Measured properties

compound, source, volume of the conventional unit cell [Å³]
"Cu15Si4 (cubic, I-43d, Z = 4)", measured, 915.2
"Bi4Te2S (R-3m, hexagonal axes, 21 atoms per cell, X-ray diffraction)", measured, 661.7
"H5C5Br2N (Pca21, 52 atoms per cell, 293 K, diffraction)", measured, 706.5
"Ba3ErRu2O9 (P63/mmc, 30 atoms per cell, diffraction)", measured, 433
"YSeF (Pnma, 12 atoms per cell, diffraction)", measured, 255.3
"Ca2Ce3CF3 (R3, hexagonal axes, 81 atoms per cell, diffraction)", measured, 3056
"PtPb4 (P4/nbm, Z = 2, diffraction)", measured, 265.5
"MnLa3GaS7 (P63, Z = 2)", measured, 549.1